Computed values

## CaTaO2N [Pmc21], on the r2SCAN structure
G0W0 and the Bethe-Salpeter equation, for the lowest exciton, which may be dark or indirect results
remark: estimated for the indirect exciton, with the direct one at 2.74 eV
calculated E_g^opt: 2.68 eV
measured: CaTaO2N (orthorhombic perovskite, Pnma): band gap = 2.4 eV (powder, diffuse reflectance)